Within r2SCAN+D3, X2-yttrium oxyorthosilicate is found to have a static dielectric constant ε0 of 11.1. Measurements on it find a static permittivity of 9.8 (least principal value, infrared generalized ellipsometry).

NaAg₂BiBr₃Cl₃ [P1] was studied in DFT-PBEsol, where its static dielectric constant ε0 equals 12.7.